Simulation summary

| Formula | Symmetry | Case | experiment | Functional | Result |
|---|---|---|---|---|---|
| Mn2TiRuO6 | R3 | - | - | HSE06 | maximum local magnetic moment 4.12 μB; magnetization 0.86 T; E(lowest non-FM order) − E(FM) 5 meV per magnetic atom |
| Ti6IrPb | Pm-3 | - | - | r2SCAN | mass per unit volume 8.46 g/cc; E_hull (compound itself excluded from the hull) 24 meV atom⁻¹; cohesive energy 5.11 eV atom⁻¹; N(E_F) 0.84 per eV per atom |
| Sc6Al3GaN10 | Amm2 | - | - | r2SCAN | formation energy per atom -1.63 eV atom⁻¹ |
| ThSi | P63/mmc | neutral Th vacancy, 32-atom cell, Si-rich | - | PBEsol | E_f 4.79 eV |
| scheelite-type yttrium chromate(V) | - | - | - | r2SCAN+U | formation energy per atom -2.78 eV atom⁻¹ |
| La3Ti2N5I2 | I4/mmm | - | - | r2SCANh | mean atomic volume 19.8 Å^3/atom |
| HfSSe | P2_1/m | two-dimensional (2D) nanosheet, 2 layers | - | r2SCAN+D3(BJ) | energy of cleavage 0.33 J m-2 |
| Y2ScInN4 | P4mm | - | - | LDA | computed VBM–CBM gap 0.35 eV |
| Σ5(310) grain boundary in vanadium with segregated nitrogen | - | - | - | VASP (PBEsol) | excess energy per unit grain boundary area 0.655 J m-2; segregation energy E_seg -0.811 eV per solute; grain boundary embrittling potency -0.419 eV per solute; segregation energy of the most weakly bound segregant -0.811 eV |
| LaAgSb2 | P4/nmm | at 8 GPa | LaAgSb2 (P4/nmm) at ambient pressure: bulk modulus = 74 GPa (powder, synchrotron XRD in a diamond anvil cell) | PBEsol | bulk modulus B_0 104 GPa |
| K3V5O14 | P31m | - | - | HSE06 | computed VBM–CBM gap 3.54 eV |
| Li2BaTa2O7 | I4/mmm | - | - | r2SCAN | bulk modulus B_0 119 GPa |
| K4PdH4Te | C2/m | - | - | r2SCAN with spin-orbit coupling | spin splitting at the bottom of the conduction band with the r2SCAN meta-GGA 0.000 meV; valence-band-edge spin splitting calculated with r²SCAN 0.000 meV; r²SCAN linear spin-splitting constant α_CBM 0.00 eV Å; r²SCAN linear spin-splitting constant α_VBM 0.00 eV Å; valley splitting energy at the top of the valence band with the r2SCAN meta-GGA 0.000 meV |
| BaThP2 | R-3m | - | - | HSE06 | formation energy per atom -1.54 eV atom⁻¹ |
| Na3CrO4 | I-42m | - | - | r2SCAN+U | maximum local magnetic moment 0.79 μB; magnetization 0.00 T; E(lowest non-FM order) − E(FM) -2 meV per magnetic atom |
| Mg | Fm-3m | - | Mg (P63/mmc): Poisson's ratio = 0.291, transverse speed of sound = 3.08 km/s, Debye temperature = 318 K (mean value); Mg (phase not stated): longitudinal speed of sound = 5.77 km/s (bulk (plate) velocity) | PBE+SOC | elastic modulus C44 24.73 GPa; Poisson's ratio (Hill) 0.300; longitudinal wave speed c_L in a polycrystal 5.786 km s⁻¹; transverse sound velocity v_t of the polycrystalline aggregate 3.094 km s⁻¹; Debye temperature from elastic wave velocities 362.3 K |
| double perovskite strontium aluminum niobate | - | - | - | r2SCAN | magnetic moment 0.00 μ_B/atom |
| HfIr2Be3 | P6/mmm | - | - | PBE | mean atomic volume 13.1 Å^3/atom |
| LaPd2 | P6/mmm | - | - | PBE | formation energy per atom -0.74 eV atom⁻¹ |
| KRh6Sn4 | P-6m2 | - | - | r2SCAN | formation energy per atom -0.33 eV atom⁻¹ |
| ZrHf3C4 | Pmmm | on the lattice of ZrTa3C4 | - | r2SCAN | mean distance to the closest neighbouring atom 2.255 Å; average distance from the Hf site to its 6 nearest neighbors 2.258 Å |
| PtCd4 | I4/m | - | - | r2SCAN | magnetic moment 0.00 μ_B/atom |
| GaSe with 30% InSe, doped with 10^16.15 cm⁻³ Cd, grown at 510 °C with anion share 1 | - | - | - | HSE06 defect energies in mass action | log₁₀ of the valence-band hole concentration in cm⁻³ 15.55; log₁₀ of the concentration of compensating charges in cm⁻³ 12.48; dopant supersaturation 0.190 eV |
| BeC2H6 | Ibam | - | - | r2SCAN+D3 | mass per unit volume 1.00 g/cc; E_hull (compound itself excluded from the hull) 113 meV atom⁻¹ |